Simulation summary

[HSE06 hybrid DFT] RuTe2 (Pa-3): theoretical band gap = 0.74 eV [experiment: band gap 0.39 eV (single crystal, optical absorption)]
[EAM (force field)] tetrataenite (NiFe), uniaxial strain ∥ [001]: +2%: lowest optical phonon at the zone centre (negative if imaginary) = 189.9 cm⁻¹
[DFT (PBEsol)] Sr3SnTi2O9 (Cmmm), (001)-plane biaxial strain: +0.8%: energy relative to the unstrained cell = 1.600 meV/atom, mean in-plane stress, positive in tension = 2.839 GPa
[r2SCAN meta-GGA] HfNiB4 (Cmmm): density = 8.91 g/cm³, energy above competing phases = 52 meV/atom, cohesive energy = 6.53 eV/atom, states at Fermi level = 0.30 per eV per atom
[DFT (PBE)] GaSb-I, (001)-plane biaxial strain: +1%: volume = 30.6 Å³ per atom
[DFT (PBE)] NaLi3O2 (Pn-3m): highest zone-centre vibration of the computed cell = 567.4 cm⁻¹
[DFT-LDA] BeZnS2 (P-4m2), -3.6% uniaxial strain along [100]: mean electron effective mass = 0.39 electron masses
[r2SCAN+rVV10] Li4CrO2F3 (P21/m): density = 3.41 g/cm³, energy above competing phases = 42 meV/atom, cohesive energy = 4.72 eV/atom
[DFT (PBEsol)] delafossite AgInO2 (R-3m), (0001)-plane biaxial strain: +1%: elastic constant C33 = 307.2 GPa, elastic constant C44 = 11.92 GPa, energy relative to the unstrained cell = 1.391 meV/atom, mean in-plane stress, positive in tension = 1.881 GPa, Poisson's ratio (Hill average) = 0.378
[HSE06 hybrid DFT] Mn3WO6 (R3): theoretical least direct gap = 2.94 eV
[r2SCAN meta-GGA] BaSrCa2 (P4mm): density = 2.44 g/cm³
[r2SCAN+rVV10] MoO2(OH) (P1): energy above competing phases = 84 meV/atom
[r2SCAN meta-GGA] cubic perovskite SrFeO3 (Pm-3m): formation energy = -2.28 eV per atom
[r2SCAN, with polar phonons by Feynman's polaron] Ca2ZnP2 (Cmc21): mass of the electrons' large polaron = 0.416 mₑ
[r2SCAN+U] CrAs2O7 (P-1): density = 3.95 g/cm³
[HSE06+D3] rhombohedral LaOF: theoretical least direct gap = 5.88 eV, density = 6.22 g/cm³, energy above competing phases = -55 meV/atom [experiment: LaOF (phase not stated): density 6.02 g/cm³]
[DFT (PBE)] Ti5OsAs2 (I4/mcm): density = 7.43 g/cm³, energy above competing phases = 145 meV/atom, cohesive energy = 5.76 eV/atom, states at Fermi level = 1.26 per eV per atom
[r2SCAN+U] Mn2O(AsO4) (C2/c) (remark: the magnetic order is undecided): largest atomic moment = 4.21 μB, magnetisation = 0.12 T, lead of parallel spins over the best other order = -16.8 meV per magnetic atom
[r2SCAN meta-GGA] Lu3SbF12 (R3): volume = 18.3 Å³ per atom
[vdW-DF-cx] CsAuS (Cmcm): volume = 32.2 Å³ per atom
[r2SCAN meta-GGA] Na2FeInO4 (P2/m): formation energy = -1.78 eV per atom
[DFT (PBEsol)] PdTe2 (P-3m1), -0.8% biaxial strain in the (0001) plane: strain normal to the (0001) plane = 0.918 %
[r2SCAN+rVV10] CsNaHfF6 (Pnma): static dielectric constant = 6.1
[r2SCAN, for the best-conducting or the mean polarisation] B2 YAu: energy of the lowest plasmon for the best-conducting or the mean polarisation = 11.09 eV
[r2SCAN+rVV10] SrCd2SbP (P21/m): density = 5.77 g/cm³, energy above competing phases = 25 meV/atom, cohesive energy = 2.86 eV/atom
[r2SCAN+rVV10] SnHPO3 (Cc): density = 3.94 g/cm³, energy above competing phases = 5 meV/atom, cohesive energy = 4.65 eV/atom
[r2SCAN+U] AlWF6 (C2/m): density = 5.38 g/cm³
[optB86b-vdW] Pm2SnI2 (R-3m): barrier to sliding = 1.47 meV/Å²
[PET-OMat-S (machine-learned potential)] HgZnSTe (R3m) (remark: without LO-TO splitting): highest zone-center phonon frequency = 275 cm⁻¹
[r2SCAN meta-GGA] LiSbSe2 (Fd-3m): density = 5.12 g/cm³, energy above competing phases = 19 meV/atom, cohesive energy = 2.99 eV/atom
[DFT (PBEsol)] cubic SrTiO3, uniaxial strain ∥ [110]: -1.2%: lowest optical phonon at the zone centre (negative if imaginary) = -90.16 cm⁻¹, mean electronic relative permittivity = 6.349, long-wavelength refractive index (mean over directions) = 2.520 [experiment: unstrained SrTiO3 (Pm-3m): refractive index 2.264 (at 2000 nm, minimum deviation in a prism); unstrained SrTiO3 (perovskite, Pm-3m): electronic permittivity 5.2]
[r2SCAN+rVV10] KMo3Te3 (P63/m): bulk modulus = 36 GPa